Simulation summary

compound; symmetry; system; method; remark; result; experiment
amorphous Si0.71Li0.29O1.565; -; -; r2SCAN+rVV10; a learned potential made the glass; specific mass 2.39 g/cm3; -
rhombohedral GaTe; R-3m, #166; -; HSE06+D3; -; atomic volume 31 Å³ per atom; GaTe (C2/m): volume = 29.94 Å³/atom (diffraction)
rhombohedral CdPb3I8; R-3m, #166; -; r2SCAN+U, scaled to measurement; -; r²SCAN+U emission energy E_em of Mn²⁺ 1.80 eV; -
rhombohedral ordered HfAs0.5P0.5; R3m, #160; -; WC; -; DOS within ~0.2 eV of E_F 0.142 states/eV per atom; -
tetragonal Co2Fe3; I4/mmm, #139; -; r2SCAN meta-GGA; -; ΔH_f -0.2 eV/atom; -
LaPdIn; P-62m; -; r2SCAN meta-GGA; -; calculated band-gap energy 0.0 eV; -
AgSbSeS; P4/mmm; -; r2SCAN meta-GGA; -; "unscreened free-electron (Drude) plasma energy 3.34 eV; smallest principal value of unscreened ħω_p 2.43 eV; lowest plasmon excitation energy 16.90 eV; localised surface plasmon Q factor (−ε_1/ε_2) for 633 nm light 0.35; α_s (opaque sample) 35 %; visible light transmittance of a 10 nm film 24 %"; -
orthorhombic TiAg2Fr2Se4; C222, #21; -; r2SCAN+rVV10; -; "m_e*[100] 0.74 mₑ; effective electron mass in the b direction 1.1 mₑ; electron effective mass along the c axis 1.1 mₑ"; -
orthorhombic ordered Rb0.25K0.75CuO; Imm2, #44; -; DFT (PBEsol); -; compression modulus 28 GPa; -
orthorhombic ordered SnTe0.75Se0.25; Cmmm, #65; -; r2SCAN+rVV10; metallic, and in good metals electrons carry most of the heat; "K/μ 1.53; longitudinal sound velocity v_L 3.77 km/s; S-wave velocity V_S 2.23 km/s; Debye velocity 2.47 km/s; θ_D 235 K; minimum lattice contribution to the thermal conductivity 0.47 W/m-K"; -
Zr5Sb3S; P63/mcm; dilute Mn solute; r2SCAN meta-GGA; "it replaces Zr; with a chemical potential of -0.96 eV for the replaced atom"; heat of solution ΔH_sol from the pure element 0.55 eV; -
4H-SiC; P63mc, #186; O_C-S_C pair; r2SCAN meta-GGA; O_C–S_C(+4) may not be converged; binding energy of the complex (isolated defects minus complex) for O_C (q = +2) + S_C (q = +2) -> (O_C-S_C) (q = +4) -1.71 eV; -
monoclinic LiOH·H2O; C2/m, #12; -; r2SCAN+rVV10; -; "shear modulus G 17.4 GPa; Young's modulus (Y) 45.3 GPa; Poisson's coefficient ν 0.31; volumetric mass density 1.59 g/cm3; bulk modulus (K) 36.3 GPa; A^U 0.98"; density = 1.51 g/cm³ (monoclinic)
monoclinic RuFeO4; P21/c, #14; -; r2SCAN+U; without LO-TO splitting; top zone-centre optical mode 757 cm^-1; -
tetragonal SnCdNa2Se4; I-4, #82; -; r2SCAN+rVV10; -; "shear modulus G 5 GPa; Young's modulus (Y) 14 GPa"; -
trigonal NpNaCsBr6; P-31c, #163; -; r2SCAN+U; -; net magnetization 0.3 μB/atom; -
tetragonal ordered Mg0.5Cd0.5SiP2; I-4, #82; Al_Si, defect at 2d (0, 0.5, 0.75), synthesis conditions under which it forms most readily; r2SCAN with HSE06 band edges; further charges may be stable; "defect formation energy at the valence band maximum (q = +1) 1.04 eV; defect formation energy at the valence band maximum (q = -1) 1.62 eV"; -
monoclinic PdIrSr4; C2/c, #15; -; r2SCAN meta-GGA; -; "orbital-resolved DOS at E_F for Sr 4d (eV⁻¹ per Sr atom) 0.46; orbital-resolved DOS at E_F for Ir 5d (eV⁻¹ per Ir atom) 0.22; orbital-resolved DOS at E_F for Pd 4d (eV⁻¹ per Pd atom) 0.088"; -
orthorhombic Al6Ni3Co2Rh; Amm2, #38; -; PBEsol+DMFT; -; "maximum long-time d-shell magnetic moment in the paramagnetic phase 0.208 Bohr magnetons; largest instantaneous d-shell moment m_inst 1.335 Bohr magnetons"; -
monoclinic RuSc2LiO6; C2/m, #12; -; r2SCAN meta-GGA; -; maximum local spin moment 2.055 Bohr magnetons; -
hexagonal FeSe; P63/mmc, #194; -; DFT-LDA; not the ground state; net magnetization 1.1 μB/atom; -
orthorhombic GaFeV2; Ama2, #40; -; r2SCAN meta-GGA; -; "log-log slope of magnetic moment versus volume 2.97; bulk modulus (K) 150 GPa"; -
cubic MoTa2Ti; Fm-3m, #225; constrained to the TiV2Mo lattice; r2SCAN meta-GGA; -; "DOS within ~0.2 eV of E_F 1.169 states/eV per atom; mean carrier speed at the Fermi energy 5.561 10⁵ m/s; polarization-averaged intraband plasma energy 8.869 eV; orientationally averaged ρλ figure of merit 4.022 10⁻¹⁶ Ω m²"; -
hexagonal SnZnSc; P63/mmc, #194; -; r2SCAN meta-GGA; -; "d_NN(Zn–Sn) 2.63 Å; d_NN(Sc–Zn) 3.11 Å"; -
NiPt2Ag; R-3m; -; r2SCAN meta-GGA; -; ΔH_f -0.1 eV/atom; -
Zr2Nb3MoB12; P6/mmm; (10-16) surface; r2SCAN meta-GGA; -; work function 4.3 eV; -
orthorhombic NpPb2RbCl8; Pmmm, #47; -; r2SCAN+rVV10; -; "d_NN(Np–Cl) 2.84 Å; d_NN(Pb–Cl) 2.85 Å; d_NN(Rb–Cl) 3.14 Å"; -
tetragonal ZnAg; I41/amd, #141; -; r2SCAN meta-GGA; -; "interband ε_2 at 0.5 eV 10; interband ε_2 at 0.75 eV 20; interband ε_2 at 1 eV 34; interband ε_2 at 1.25 eV 32; interband ε_2 at 1.5 eV 21; interband ε_2 at 2 eV 13"; -
chalcopyrite SnBeAs2; -; -; r2SCAN meta-GGA; -; "elastic modulus c11 113 GPa; elastic modulus c12 47.4 GPa; elastic modulus c13 44.4 GPa; elastic modulus c33 113 GPa; elastic modulus c44 57.0 GPa; elastic modulus c66 59.7 GPa"; -
rhombohedral ZnRhSr2; R3m, #160; -; DFT (PBEsol); -; "DOS within ~0.2 eV of E_F 0.727 states/eV per atom; mean carrier speed at the Fermi energy 4.003 10⁵ m/s"; -
monoclinic ordered Mg0.25Zn0.75Se0.75Te0.25; Cm, #8; -; HSE06 hybrid DFT; -; "average bond length from Zn to its 4 closest atoms 2.532 Å; average bond length from Mg to its 4 closest atoms 2.603 Å"; -
FeRu4Ir3; Pmn21; -; r2SCAN meta-GGA; -; "mean Bader atomic volume of iron 9.5 Å³; mean Bader atomic volume of ruthenium 13.3 Å³; mean Bader atomic volume of iridium 15.5 Å³"; -